Calculated properties

At the r²SCAN level, monoclinic Rh3Zn8 intermetallic (space group No. 12) (remark: metallic, and in good metals electrons carry most of the heat) shows a bulk over shear modulus of 3.40, a longitudinal sound speed of 4.75 km/s, a transverse sound speed of 2.18 km/s, a mean sound speed of 2.46 km/s, a Debye temperature of 307 K and a minimum lattice thermal conductivity of 0.89 W/(m K).
At the r²SCAN + SOC level, tetragonal ordered Ba0.8Sr0.2Cl2 (space group No. 87) shows a valence spin splitting of 0.00 meV, a valence spin splitting coefficient α of 0.00 eV Å, a conduction spin splitting of 0.00 meV and a conduction spin splitting coefficient α of 0.00 eV Å.
According to GGA-PBEsol, HfZr4Zn5 (space group P4/mmm) (remark: without LO-TO splitting) has a top optical phonon of 200 cm⁻¹.
According to r²SCAN, monoclinic ZnIn6Sn2 intermetallic (space group No. 12) has a field gradient Vzz (Zn) of -3.75 ×10²¹ V/m², a field gradient's asymmetry (Zn) of 0.76, a quadrupole coupling size (Zn) of 11.1 MHz, a highest NQR line (Zn) of 3.04 MHz, a field gradient Vzz (Sn) of -5.40 ×10²¹ V/m² and a field gradient's asymmetry (Sn) of 0.52.
According to r²SCAN, orthorhombic ZrRuZn2 intermetallic (space group No. 59) has a resistivity times mean free path along worst axis of 16.7 ×10⁻¹⁶ Ω m².
At the r²SCAN level, monoclinic MgGeP2O8 (space group No. 12) (at T = 600 K) shows a lattice thermal conductivity of 4.9 W/(m K), an isotopically pure lattice thermal conductivity of 5.0 W/(m K), a lattice thermal conductivity in 100 nm grains of 4.1 W/(m K), a lattice thermal diffusivity of 1.5 mm²/s, an isochoric heat capacity of 3.39 MJ/(m³ K) and a heat capacity weighted anharmonic linewidth percent of frequency of 3.5.
At the r²SCAN level, Ni3Sb (space group Pm-3m) shows a reflectance (450 nm) of 45 %, a reflectance (550 nm) of 57 %, a reflectance (633 nm) of 64 % and a reflectance (650 nm) of 65 %.
According to r²SCAN+rVV10, rhombohedral ZnMgTeSe (space group No. 160) (remark: without LO-TO splitting) has a top optical phonon of 276 cm⁻¹.
According to r²SCAN + SOC, mobile holes (h⁺) in rhombohedral thallium(I) oxide (Tl2O) (space group No. 166) (remark: The undoped crystal's own electrons and holes change the coefficient by 10 μV/K or more up to 10¹⁸ per cm³ at 600 K and up to 10¹⁹ at 900 K, and the second set's often at heavier doping and lower temperature too. Those values, of which some even have their sign reversed, hang on the gap, and on giving electrons and holes the same relaxation time. r2SCAN usually makes a gap too narrow. HSE06 gives these bands a gap of 0.89 eV) has a Seebeck coefficient at 300 K (doping 1e+18 per cm³) of 642 μV/K, a Seebeck coefficient at 300 K (doping 1e+19 per cm³) of 445 μV/K, a Seebeck coefficient at 300 K (doping 1e+20 per cm³) of 253 μV/K and a Seebeck coefficient at 300 K (doping 1e+21 per cm³) of 87 μV/K.
According to GGA-PBEsol, rhombohedral ordered In0.75Al0.25As (space group No. 166) has an energy of formation of -0.10 eV per atom.
According to HSE03, tetragonal CoPt8 intermetallic (space group No. 139) has a density of states within about 0.2 eV of the Fermi level of 0.690 states/eV per atom, a spin polarisation near the Fermi level of 1.05 % and a largest spin moment on one atom of 2.524 μB.
At the r²SCAN level, NbO on GaN(10-10) shows an interface energy of -0.82 J/m².
At the SCAN+rVV10 level, the (10-10) facet of hexagonal DyAgSn intermetallic (space group No. 186) (d_slab = 4.1 Å) (remark: doubtful) shows a density of states within about 0.2 eV of the Fermi level of 1.546 states/eV per atom.
At the r²SCAN+rVV10 level, monoclinic thallium bismuth uranium selenide (Tl2Bi2USe6) (space group No. 12) shows an energy of formation of -0.76 eV per atom.
According to r²SCAN, tetragonal strontium calcium ruthenium oxide (SrCaRuO4) (space group No. 107) has a calculated band gap of 0.00 eV.
According to r²SCAN, Pt2GaSn (space group P-6m2) (remark: metallic, and in good metals electrons carry most of the heat) has a bulk over shear modulus of 3.56, a longitudinal sound speed of 4.01 km/s, a transverse sound speed of 1.81 km/s, a mean sound speed of 2.04 km/s, a Debye temperature of 229 K and a minimum lattice thermal conductivity of 0.60 W/(m K).
At the r²SCAN+rVV10 level, rhombohedral SnSb2Te4 (space group No. 166) (P = 1.5 GPa) shows a change in volume of -3.848 %.
At the r²SCAN level, tetragonal Mg8Al intermetallic (space group No. 139) shows a field gradient Vzz (Al) of -0.50 ×10²¹ V/m², a field gradient's asymmetry (Al) of 0.00, a quadrupole coupling size (Al) of 1.75 MHz and a highest NQR line (Al) of 0.526 MHz.
According to r²SCAN, a random alloy of Zr2Si0.25Ir0.75 (space group I4/mcm) has a mixing energy of 35.1 meV/atom, an interaction parameter of 0.562 eV per shared site, a net spin moment of 0.00 μB/atom, a density of 9.25 g/cm³ and a volume above Vegard's law of -0.8 %.
According to HSE, the (11-20) surface of BaSrPt (space group P3m1) (4.4 Å film) has a surface electron affinity of 2.30 eV.
According to r²SCAN+rVV10 with HSE06 band edges, orthorhombic CaSO4(100) on a tetragonal CuGaS2(101) substrate has a valence offset (film less substrate) of -3.56 eV and a conduction offset (film less substrate) of 2.47 eV.
According to r²SCAN+U, tetragonal TiMnGeO6 (space group No. 102) (at T = 300 K) has a lattice thermal conductivity (a) of 17 W/(m K), a lattice thermal conductivity (b) of 17 W/(m K) and a lattice thermal conductivity (c) of 21 W/(m K).
At the r²SCAN+rVV10 level, Pmmn TaNi3(001) on P63/mmc MoSe2(0001) (remark: this method failed a lab check: work of separation) shows a work of separation of 1.24 J/m².
At the r²SCAN+rVV10 level, triclinic C5H10N2S5 (space group No. 2) shows a volume of 11.8 Å³ per atom. Experimentally, it has a volume of 12.41 Å³/atom (293 K, diffraction).
According to r²SCAN, pyrite palladium diselenide (+1.5% biaxial strain parallel to (001)) has an energy relative to the unstrained cell of 2.092 meV/atom and a mean in-plane stress, positive in tension of 0.889 GPa.
According to r²SCAN+rVV10, a-Ta0.74Te0.26O2.37 (remark: a learned potential made the glass) has a Cahill-Pohl minimum thermal conductivity at 300 K of 0.68 W/(m K), a Cahill-Pohl minimum thermal conductivity at high temperature of 0.72 W/(m K), a longitudinal speed of sound of 3.59 km/s and a transverse speed of sound of 2.04 km/s.
According to G₀W₀@r²SCAN, triclinic Ti2LiNaH2F12 (space group No. 1) (start: r²SCAN) has a least direct gap by G0W0 from r2SCAN of 9.14 eV and an excess of the least direct gap over the band gap by G0W0 from r2SCAN of 0.00 eV.
According to r²SCAN+rVV10, the (1 1 -1) facet of monoclinic MgCu2SiTe3S (space group No. 8) (Te-terminated, with Si beneath, from the bulk band edges) has a surface ionization energy of 5.30 eV.
According to r²SCAN, orthorhombic lithium gadolinium oxide (LiGdO2) (space group No. 62) has a net moment of 0.00 μB per atom.
At the r²SCAN+rVV10 level, single-layer phosphorene supported on Al(100) shows a unrelaxed work of separation of 0.642 J/m², a spacing of 2.584 Å, a work function of the contact of 4.438 eV and a change of vacuum level on adding the sheet of 0.188 eV.
According to r²SCAN, Zr2As (space group Pnma) (remark: metallic, and in good metals electrons carry most of the heat) has a bulk over shear modulus of 1.93, a longitudinal sound speed of 5.53 km/s, a transverse sound speed of 3.06 km/s, a mean sound speed of 3.41 km/s, a Debye temperature of 375 K and a minimum lattice thermal conductivity of 0.88 W/(m K).
According to r²SCAN, LiAcMn2H8 (space group R-3) has a mean electron mass of 0.96 electron masses.